Computed values

r2SCAN run on Sc2IrPd3Sn4 (P-4m2), 119Sn Mössbauer spectrum finished: mean isomer shift δ with respect to CaSnO3 or SnO2 = 1.65 mm/s
HSE06 run on monoclinic Cl7Na3Ru (Cm, monoclinic) finished: computed band gap = 1.8 eV
r2SCAN run on cubic AgPdPtSn (F-43m, cubic) finished: palladium 4d density of states at the Fermi energy per eV per palladium atom = 0.27, platinum 5d density of states at the Fermi energy per eV per platinum atom = 0.33, silver 4d density of states at the Fermi energy per eV per silver atom = 0.069, tin 5s density of states at the Fermi energy per eV per tin atom = 0.086, tin 5p density of states at the Fermi energy per eV per tin atom = 0.44
PBEsol run on YCu2Zn3 (P6/mmm), Cd substituting for Cu, 1 in 12 finished: electronic DOS in a window of about ±0.4 eV centered on the Fermi energy = 0.439 states/eV per atom
MACE-MPA-0 (machine-learned potential) run on orthorhombic ordered Li4Sn0.5Si0.5O4 (Amm2, orthorhombic) finished: modulus of rigidity (Hill average) = 46.67 GPa, Hill Young's modulus EH = 117.8 GPa, Poisson's ratio (Hill) = 0.262, longitudinal sound speed in the polycrystalline material = 6.992 km s⁻¹, aggregate shear-wave velocity VS = 3.970 km s⁻¹, Debye temperature from elastic wave velocities = 604.1 K
r2SCAN run on cubic Ga2Ni6Zr3 (Im-3m, cubic) finished: volume-normalised absorption cross-section of a small spherical particle in water over 400–700 nm = 15 μm²/μm³, volume-normalised absorption cross-section of a small spherical particle in water over 700–1350 nm = 4.1 μm²/μm³
r2SCAN+rVV10 run on As2S3(010)/GeSb2Te4(0001) interface finished: work of separation = 0.277 J m⁻², shortest distance across the interface = 3.40 angstrom, potential step due to the interface dipole = 0.129 eV
HSE06 run on Li2GaBS4 (Pc) finished: computed min. direct gap = 4.38 eV, computed electronic band gap Eg with SOC included = 4.36 eV, D_calc = 2.66 g cm⁻³, decomposition energy (negative if stable) = 21 meV atom⁻¹
PET-MAD-S 1.6+D3(BJ) (machine-learned potential) run on orthorhombic B2NP (Pmn21, orthorhombic) finished: lowest zone-center optical phonon frequency (negative if imaginary) = 260.3 cm^-1
r2SCAN with spin–orbit coupling run on double perovskite Ba2MgO6U, n-type conduction (remark: The undoped crystal's own electrons and holes change the coefficient by 10 μV/K or more up to 10¹⁸ per cm³ at 900 K, and the second set's often at heavier doping and lower temperature too. Those values hang on the gap, and on giving electrons and holes the same relaxation time. r2SCAN usually makes a gap too narrow. HSE06 gives these bands a gap of 3.63 eV; The electrons are so heavy that they may hop rather than move in bands, which the calculation assumes) finished: absolute Seebeck coefficient S(T = 900 K) at doping level N = 1e+19 cm⁻³ = -621 uV/K, absolute Seebeck coefficient S(T = 900 K) at doping level N = 1e+20 cm⁻³ = -422 uV/K
r2SCAN run on tetragonal NbNi15Sb4 (P4/mmm, tetragonal), (111) facet finished: specific surface energy = 1.7 J m⁻²
optB86b-vdW+U+SOC run on tetragonal ClNU (P4/nmm, tetragonal), +3% uniaxial strain along [001] finished: largest single-site spin moment (m_max) = 1.457 μB, largest orbital moment magnitude on any atom = 1.607 μB
r2SCAN run on orthorhombic In2LaRh (Cmcm, orthorhombic) finished: V/N = 23 Å^3/atom; vs lab value: volume 22.85 Å³/atom (diffraction)
r2SCAN run on orthorhombic Al4CeNi (Cmcm, orthorhombic), (010) facet, top layer 0.5 Al (out of 2 Al), then Al and, on the other side, top layer 1.5 Al (out of 2 Al), then Al finished: average surface energy = 1.34 J m⁻², average tensile surface stress (τ11 + τ22)/2 = 0.4 N/m
r2SCAN run on orthorhombic BaZn3 (Pmmn, orthorhombic) finished: EFG tensor eigenvalue Vzz for Ba = -8.01 ×10²¹ V/m², EFG asymmetry (Ba) = 0.65, abs(CQ) for Ba = 45.7 MHz, frequency of the uppermost Ba NQR line = 24.4 MHz
HSE06 run on glaserite-type Tl2MoO4 (P-3m1) finished: computed band gap = 4.1 eV
r2SCAN+rVV10 run on C20H16MnN6O10 (P-1) finished: elastic stiffness C45 = -4.0 GPa, elastic stiffness C46 = -7.8 GPa, elastic stiffness C56 = 1.8 GPa
r2SCAN run on monoclinic MnHC2O3 (P21/c, monoclinic) finished: shortest H–O bond length = 0.97 angstrom, shortest C–O bond length = 1.25 angstrom, shortest Mn–O bond length = 2.10 angstrom
r2SCAN run on orthorhombic Al3MgPt4 (Pmma, orthorhombic) finished: ħω_p = 5.96 eV, Fermi-surface rms average of vF = 8.88 ×10⁵ m/s, ρλ = 13.4 ×10⁻¹⁶ Ω m², lowest Drude plasma frequency = 4.79 eV, maximum plasma energy ħω_p = 6.98 eV, resistivity–mean free path product along the best axis = 10.2 ×10⁻¹⁶ Ω m²
r2SCAN run on MnCoAl2 (P4/mmm) finished: bulk modulus B0 = 129 GPa
r2SCAN with spin–orbit coupling run on AgScTiS4 (Imma) finished: valence-band spin splitting = 0.00 meV, valence-band spin-splitting coefficient α = 0.00 eV Å, SOC-induced conduction-band spin splitting = 0.00 meV, CB spin-splitting coefficient α = 0.00 eV Å
r2SCAN+rVV10 run on monoclinic AgBaCdCl6 (C2, monoclinic) finished: ⟨V_Bader⟩(Ag) = 16.8 Å³, ⟨V_Bader⟩(Ba) = 28.2 Å³, ⟨V_Bader⟩(Cd) = 15.9 Å³, ⟨V_Bader⟩(Cl) = 32.2 Å³
PBEsol run on fluorite-type CoSi2 (Fm-3m), Fe substituting for Si, 1 in 32 finished: electronic DOS in a window of about ±0.4 eV centered on the Fermi energy = 0.388 states/eV per atom, spin polarization around the Fermi energy = 3.19 %, total magnetic moment per cell = 2.001 μB, largest single-site spin moment (m_max) = 1.833 μB
r2SCAN run on tetragonal OScTiZr2 (P4/mmm, tetragonal) finished: shear modulus G = 71.3 GPa, Young modulus = 179 GPa, Poisson's ratio = 0.25, D_calc = 5.44 g cm⁻³, bulk modulus B = 121 GPa, A^U = 0.20